compound, source, unit cell volume
"LuGeIr (Pnma, Z = 4, diffraction)", measured, "211.8 Å³, or 17.65 Å³ per atom"
"Cs2NaYbCl6 (cubic double perovskite, Fm-3m, 40 atoms per cell, 300 K, powder X-ray diffraction)", measured, "1215 Å³, or 30.38 Å³ per atom"
"BaPb (Cmcm, 8 atoms per cell)", measured, "318.6 Å³, or 39.83 Å³ per atom"
"Cs2NiO2 (I4/mmm, Z = 2, 298 K, powder X-ray diffraction)", measured, "263.4 Å³, or 26.34 Å³ per atom"